compound	space group	system	observed	method	remark	result
In₂TeSe₄	I4/m	mobile holes (h⁺)	-	r2SCAN + spin-orbit coupling	-	thermopower S with 1e+18 carriers/cm³ at room temperature 744 uV/K; thermopower S with 1e+19 carriers/cm³ at room temperature 546 uV/K; thermopower S with 1e+20 carriers/cm³ at room temperature 348 uV/K; thermopower S with 1e+21 carriers/cm³ at room temperature 153 uV/K
Cu₂YGe₂	I4/mmm	-	-	r²SCAN	-	absorption cross section per particle volume (C_abs/V) for a small sphere immersed in water, 400 to 700 nm 16 μm²/μm³; absorption cross section per particle volume (C_abs/V) for a small sphere immersed in water, 700 to 1350 nm 5.7 μm²/μm³
Kr	Fm-3m	-	-	r2SCAN+D3(BJ)-ATM+SOC	-	ΔE vs. HCP 0.01 meV per atom
Mg2TaPt9	P4/mmm	-	-	r²SCAN	-	Ta 5d projected DOS at the Fermi level (states/eV per Ta atom) 0.41; Pt 5d projected DOS at the Fermi level (states/eV per Pt atom) 0.79
In₂Sc₄O₉	P3̄c1	scandium self-interstitial, under the most favorable growth conditions for the defect	-	r2SCAN with HSE06 band edges	further charges may be stable	ΔH_f (E_F = E_VBM + E_g/2) 2.48 eV
SnTb₂S₅	Pbam	-	density = 6.002 g/cm³ (orthorhombic, from X-ray cell)	r²SCAN	-	mass density 5.91 g/cm³; energy relative to competing phases 8 meV per atom
BiPd₅Mg₄	P4/mmm	-	-	r²SCAN	-	imaginary part of the interband dielectric function at 0.5 eV 84; imaginary part of the interband dielectric function at 0.75 eV 37; imaginary part of the interband dielectric function at 1 eV 25; imaginary part of the interband dielectric function at 1.25 eV 20; imaginary part of the interband dielectric function at 1.5 eV 18; imaginary part of the interband dielectric function at 2 eV 12
SnCo₂As	P2₁/c	-	-	r2SCAN+rVV10	-	modulus of elasticity in shear 83 GPa; E 209 GPa
h-BN	P63/mmc	-	optical gap = 5.96 eV (deep-UV photoluminescence)	HSE06+D3	-	calculated electronic band gap 5.55 eV
Pd₂Rh₃Nb₃	Immm	-	-	r²SCAN	-	C11 339 GPa; C12 208 GPa; C13 180 GPa; C22 283 GPa; C23 191 GPa; C33 297 GPa
CuMgCa₃	P2₁/m	-	-	r²SCAN	-	C44 14.2 GPa; C55 10.4 GPa; C66 18.5 GPa; C15 0.2 GPa; C25 4.1 GPa; C35 -6.3 GPa
NaLiB2C2	P-3m1	1 + 1 superlattice	-	SevenNet-l3i5 (machine-learned potential)	-	average volume per atom 8.7 Å³/atom
hexagonal monocalcium aluminate	-	-	-	r²SCAN	signs depend on the cell's orientation	e14 coefficient 0.00 C/m2; e15 coefficient -0.48 C/m2; e31 coefficient -0.22 C/m2; e33 coefficient -0.51 C/m2
ordered Hg₀.₅Zn₀.₅Br₂	I4₁/a	-	-	r2SCAN+rVV10	-	E above hull 21 meV per atom; atomization energy per atom 2.15 eV/atom; mass density 5.33 g/cm³; E_form (SOC) -0.754 eV/atom
Ga₅V₆	P6₃/mmc	vanadium vacancy hopping, path: the easiest	-	r2SCAN on a learned potential's paths	-	migration barrier 1.25 eV
Cu2Ti3O8	C2/m	-	-	r²SCAN	-	Ti–O nearest-neighbor distance 1.87 Å; Cu–O nearest-neighbor distance 1.99 Å